Simulation summary

r2SCAN+rVV10 gives Pb5Sn3 (R3m) a density of states within about 0.2 eV of the Fermi energy of 0.176 states/eV per atom.
AM05 predicts that IrAuCu2 (R3m) has a density of states within about 0.2 eV of the Fermi energy of 0.646 states/eV per atom and a Fermi-surface average of vF of 4.221 10⁵ m/s.
PBEsol predicts that DyIrSi3 (I4mm) has a density of states within about 0.2 eV of the Fermi energy of 1.612 states/eV per atom, a spin polarization near the Fermi level of -84.79 % and a largest single-site spin moment (m_max) of 4.660 μB. In experiments on it, the ordered moment is 8.7 μB (for Dy, average moment, incommensurate modulated structure, 161Dy Mossbauer).
MS1 gives RuCo3Ag (R3m) a density of states within about 0.2 eV of the Fermi energy of 0.871 states/eV per atom, a spin polarization near the Fermi level of -19.83 % and a largest single-site spin moment (m_max) of 1.834 μB.
HSE06 predicts that Fe2MnPdNi4 (P4/mmm) has a density of states within about 0.2 eV of the Fermi energy of 0.387 states/eV per atom, a spin polarization near the Fermi level of -44.45 % and a largest single-site spin moment (m_max) of 3.751 μB.
r2SCAN gives CsLiHgF6 (P3m1) (remark: doubtful: the average over energy may be far from the value at the Fermi level itself, and can even change the other way) a density of states within about 0.2 eV of the Fermi energy of 0.871 states/eV per atom.
PBEsol gives Sr5Pt4 (C2/m) (on the lattice of Ca5Pt4) (remark: doubtful) a density of states within about 0.2 eV of the Fermi energy of 0.236 states/eV per atom.
HSE06 gives Ti3InB4 (Pmmm) (on the lattice of Sc3InB4) a density of states within about 0.2 eV of the Fermi energy of 0.271 states/eV per atom.
HSE06+D3(BJ) gives SbSe2 (P-3m1) a density of states within about 0.2 eV of the Fermi energy of 0.433 states/eV per atom and a Fermi-surface average of vF of 5.780 10⁵ m/s.
r2SCAN+SOC predicts that In2Zr2Se3S3 (Pm) has a density of states within about 0.2 eV of the Fermi energy of 0.505 states/eV per atom.
r2SCAN gives B1 hafnium nitride a density of states within about 0.2 eV of the Fermi energy of 0.296 states/eV per atom, a Fermi-surface average of vF of 11.14 10⁵ m/s, a ħω_p (directional average) of 9.321 eV and a ⟨ρλ⟩ (orientational average) of 6.600 10⁻¹⁶ Ω m². In the lab, HfN (Fm-3m) shows a plasma energy of 7.3 eV (film, 295 K, Drude-Lorentz fit to published optical spectra).
HSE06 gives ordered Ba0.5Sr0.5 (P-3m1) a density of states within about 0.2 eV of the Fermi energy of 1.265 states/eV per atom and a Fermi-surface average of vF of 2.295 10⁵ m/s.
LDA predicts that FePdS2 (P-6m2) (at 4 GPa) has a density of states within about 0.2 eV of the Fermi energy of 0.811 states/eV per atom, a Fermi-surface average of vF of 2.917 10⁵ m/s and a largest single-site spin moment (m_max) of 0.000 μB.
LDA+SOC predicts that Cd3HgS3Se (P4/mmm) has a density of states within about 0.2 eV of the Fermi energy of 0.183 states/eV per atom.
r2SCAN+SOC gives PrInSe2 (Amm2) a density of states within about 0.2 eV of the Fermi energy of 0.709 states/eV per atom, a largest single-site spin moment (m_max) of 1.985 μB and a highest atom-resolved orbital moment mL in absolute value of 0.456 μB.
PBEsol gives Sn3PbSi2 (Imm2) (+3.6% biaxial strain in the (100) plane, other dimensions held) a density of states within about 0.2 eV of the Fermi energy of 0.163 states/eV per atom, a ΔE vs. the undeformed cell of 24.90 meV/atom and an average in-plane stress (σxx + σyy)/2 (tensile > 0) of 3.274 GPa.